DFT results

We ran rev-vdW-DF2 on perovskite GdMnO3 and found that its atomic volume is 11.4 Å3/atom. In experiments on GdMnO3 (Pnma), the volume is 11.59 Å³/atom (diffraction).
We ran r2SCAN on intermetallic Ca6GaAl [I4/mmm, No. 139] and found that its density of states at the Fermi level is 0.79 per eV per atom.
When C16H15N3O2 [Cc, No. 9] is calculated with r2SCAN+rVV10, the VB1–VB2 splitting is 0.00 eV.
We ran r2SCAN on Pd3AgSe (palladium silver selenide) [Pa-3, No. 205] and found that its ΔEf is -0.19 eV atom⁻¹.